YNi4In6 (I-42m) was studied in r2SCAN, where its average volume per atom equals 19.0 A^3/atom.
Within r2SCAN, Yb2ZnOsO6 (C2/m) is found to have a 11 component of the elastic stiffness tensor in Voigt notation of 232 GPa, a 12 component of the elastic stiffness tensor in Voigt notation of 117 GPa, a 13 component of the elastic stiffness tensor in Voigt notation of 145 GPa, a 22 component of the elastic stiffness tensor in Voigt notation of 246 GPa, a 23 component of the elastic stiffness tensor in Voigt notation of 131 GPa and a 33 component of the elastic stiffness tensor in Voigt notation of 277 GPa.
Within r2SCAN, BiCuS (Pnma) is found to have an opaque-surface solar absorptance α_sol of 57 %, a luminous transmittance of a 10 nm thick film of 28 %, a spectral width of the hyperbolic regime of 0.00 eV and a mean imaginary part of the interband dielectric function from 800 to 2500 nm of 8.6.
Within PBEsol, Na2In4I3Cl3 (C2) is found to have a one-third of the trace of the high-frequency dielectric tensor of 6.646 and a n∞ (orientational average) of 2.578.
Sc3PdAg2 (P4/mmm) was studied in PET-OMat-S (machine-learned potential), where its VRH shear modulus G equals 27.44 GPa, its modulus of elasticity (Hill average) equals 74.43 GPa, its C11 equals 106.9 GPa, its C12 equals 74.63 GPa, its C13 equals 76.98 GPa and its C33 equals 103.9 GPa.
Within r2SCAN, Na6CrP4 (P63mc) is found to have a me* of 2.90 m0.
Within r2SCAN, Lu5In3O (I4/mcm) is found to have an imaginary dielectric function ε2 (interband only) at 3 eV of 7.6 and an imaginary dielectric function ε2 (interband only) at 5 eV of 7.0.
CsCuAu2S2 (C2/m) was studied in a model fitted to full electron-phonon transport (PBEsol, on bands fitted to HSE06's, with spin-orbit coupling), where its optimized power factor S²σ for electron doping (directional mean, model calibrated on full matrix elements) equals 7.3 μW/(cm K²).
BiCuOTe (P4/nmm) was studied in r2SCAN, where its longitudinal elastic wave velocity (vl) equals 3.44 km/s, its transverse speed of sound equals 1.58 km/s, its vm equals 1.78 km/s, its T_Debye equals 196 K and its κ_min equals 0.51 W/m·K.
Within r2SCAN+rVV10, Cs2Si2Te2Se3 (P2_13) is found to have an average volume per atom of 38.9 A^3/atom.
RbMn2Ti2O7 (Imm2) was studied in r2SCAN+U, where its Ti–O nearest-neighbor distance equals 1.76 Å, its Mn–O nearest-neighbor distance equals 1.99 Å and its Rb–O nearest-neighbor distance equals 2.91 Å.
Within r2SCAN, VMnIrGa (I-4m2) is found to have a N(EF) of 0.55 per eV per atom.
Pd6In2P (P-62m) was studied in r2SCAN, where its real part ε1 of the complex permittivity for 633 nm light equals 0.51 and its imaginary part of the dielectric constant at a wavelength of 633 nm equals 29.
K4Ga3AlO8 (Pca21) (temperature: 300) was studied in Boltzmann equation in PET-MAD, on a structure that the potential relaxed and DFT didn't, where its mean phonon thermal conductivity κph at 300 K from the Peierls-Boltzmann equation with a learned interatomic potential equals 1.27 W/m·K, its MLIP-BTE average κ_lat at 300 K with no isotope scattering equals 1.27 W/m·K, its MLIP-BTE average phonon linewidth normalized by frequency at 300 K equals 5.22 %, its MLIP-BTE ratio of four-phonon to total scattering for heat-conducting modes at T = 300 K equals 15.6 % and its MFP below which phonons contribute 50% of κ_lat at 300 K (ML potential, BTE) equals 8.5 nm.
BaSrAu4Ag2Zn4 (C2/m) was studied in HSE06, where its average volume per atom equals 21.9 A^3/atom.
Within r2SCAN+U, BaCoF5 (P2_12_12_1) is found to have a linear pressure coefficient of Eg of -21.0 meV/GPa, a calculated V(dE_g/dV) of 0.83 eV, a calculated direct band gap deformation potential ∂Eg,dir/∂ln V of 0.83 eV, a relative change in magnetic moment per unit volumetric strain, (dM/M)/(dV/V) of 0.01 and a modulus of hydrostatic compression of 39.2 GPa.
MgCoCuZn2As3 (R-3m) was studied in r2SCAN+rVV10, where its average volume per atom equals 17.1 A^3/atom.
Within HSE06, Ta2WMo (Fm-3m) is found to have a near-Fermi-level density of states (DOS, window half-width ≈ 0.2 eV) of 0.659 states/eV per atom and a Fermi velocity averaged over the Fermi surface of 7.341 10⁵ m/s.
Within r2SCAN+rVV10, RbAgNpBr6 (P-31c) is found to have a saturation magnetisation μ_0M_s of 0.10 T.
MnScZr2S6 (R3) was studied in r2SCAN, where its net spin moment equals 0.40 μ_B/atom.
TlHP2O7 (P2_1/c) was studied in r2SCAN+rVV10, where its EST (hole) equals 1.075 eV and its single-particle level of the hole polaron measured from the VBM equals 2.91 eV.
Within r2SCAN+D3(BJ), In2Po5 (C2/m) is found to have a formation energy from the elements of -0.21 eV/atom.
Within r2SCAN+rVV10, RbPb2Br5 (I4/mcm) is found to have an average volume per atom of 31.7 A^3/atom. In experiments on it, the volume is 32.05 Å³/atom (diffraction).
Cu(NH3)2Br (C2/c) was studied in r2SCAN+rVV10, where its formation energy from the elements equals -0.44 eV/atom.
Within r2SCAN+rVV10, Ti2TaTe6 (C2/m) is found to have an imaginary dielectric function ε2 (interband only) at 3 eV of 9.5 and an imaginary dielectric function ε2 (interband only) at 5 eV of 8.2.
olivine-type Cd2GeO4 (Pnma) was studied in HSEsol, where its calculated Eg equals 2.80 eV. As measured, it has a band gap of 3.15 eV (powder, photoelectrolysis spectra).
Nitrogen substituting for oxygen (N_O) in C19H13BrO3S (P-1) (Wyckoff 2i, x = 0.28, y = 0.72, z = 0.01, at equilibrium with the decomposition phases) was studied in r2SCAN+rVV10 with HSE06 band edges, where its defect formation energy at mid-gap equals 1.49 eV.
BaSrSi (Pnma) was studied in r2SCAN, where its constant-volume specific heat (Cv, 298 K) equals 0.287 J/g·K.
Sc3NSe (Cmcm) was studied in r2SCAN, where its mean net atomic charge of Sc from Bader analysis equals 1.38 e, its mean net atomic charge of N from Bader analysis equals -2.08 e and its mean net atomic charge of Se from Bader analysis equals -1.77 e.
Ta2Ru (P-3m1) was studied in r2SCAN, where its average volume per atom equals 16.3 A^3/atom.
Within r2SCAN, La2NiRh4Sb3 (P-4m2) is found to have a 11 component of the elastic stiffness tensor in Voigt notation of 171 GPa, a 12 component of the elastic stiffness tensor in Voigt notation of 79.8 GPa, a 13 component of the elastic stiffness tensor in Voigt notation of 118 GPa, a 33 component of the elastic stiffness tensor in Voigt notation of 185 GPa, a 44 component of the elastic stiffness tensor in Voigt notation of 45.3 GPa and a 66 component of the elastic stiffness tensor in Voigt notation of 27.0 GPa.
Within r2SCAN+rVV10, PdTeIBr (P-1) is found to have a me* of 0.48 m0.